Computed values

InGaN2 (R3m), +1.2% uniaxial strain along [0001] by DFT-PBEsol → mean atomic volume 13.5 Å^3/atom
trigonal CdPbSeTe (P3m1, trigonal) by DFT-PBE → calculated direct band gap 1.137 eV
galena (PbS) (Fm-3m) by DFT (LDA) (remark: doubtful: the gap is so narrow that the bands may be crossed or inverted) → calculated band-gap energy 0.06 eV; vs experiment: band gap = 0.41 eV (powder, diffuse reflectance)
scheelite-type HfSiO4 (I41/a) by DFT-PBEsol (remark: without LO-TO splitting) → highest optical phonon frequency at Γ 886 1/cm; vs experiment: HfSiO4 (I41/amd): highest zone-centre phonon = 1018 cm⁻¹ (Raman spectroscopy)
triclinic Ga₂MgSe₂Te₂ (P1, triclinic) by r2SCAN+rVV10 → volumetric mass density 4.80 g/cm^3, E_coh 3.35 eV/atom
tetragonal ordered SrSe₀.₅S₀.₅ (I4₁/amd, tetragonal) by r2SCAN+rVV10 → magnetic moment per atom 0.00 Bohr magnetons per atom
ZnH2O2 (P-3m1) by PBEsol+D3(BJ) (remark: doubtful) → hole conductivity effective mass (directional harmonic mean) 1.208 m₀
tetragonal Al₂Pt₂Rh (I4/mmm, tetragonal) by DFT-r2SCAN → volumetric mass density 12.91 g/cm^3, E_coh 5.78 eV/atom, electronic density of states at the Fermi level N(EF) 0.214 per eV per atom
B2 nickel monoaluminide by DFT-PBE → density of states within about 0.2 eV of the Fermi energy 0.420 states/eV per atom, mean Fermi speed 6.999 10⁵ m/s
AcI3 (P63/m) by r2SCAN+rVV10 → volumetric mass density 6.03 g/cm^3, energy above the lowest-energy combination of other phases -307 meV atom⁻¹, E_coh 3.89 eV/atom
cubic ordered YAs₀.₂₅P₀.₇₅ (Pm3̄m, cubic) by DFT-PBEsol → bulk modulus B0 89 GPa
rhombohedral F₆HgLiMg₂ (R3̄, rhombohedral) by DFT-HSE06 → calculated band-gap energy 4.55 eV
KHgSb (P63/mmc) by HSEsol → volumetric mass density 5.91 g/cm^3, energy above the lowest-energy combination of other phases -73 meV atom⁻¹
cubic rubidium lithium molybdate (P2₁3, cubic) by DFT-r2SCAN → volumetric mass density 3.15 g/cm^3, energy above the lowest-energy combination of other phases -9 meV atom⁻¹, E_coh 5.07 eV/atom
monoclinic titanium oxyfluoride (C2, monoclinic) by DFT-r2SCAN → electronic contribution to the dielectric constant 3.67, min. optical phonon freq. 86 1/cm, frequency of the highest optical mode at the Γ point (LO–TO splitting included) 1020 1/cm, maximum refractive index n over all polarization directions 2.15, max. principal BEC of Ti 7.45 e
CaPd2P2 (Fmmm) by PET-OMAD-S (machine-learned potential) → bulk modulus B0 120 GPa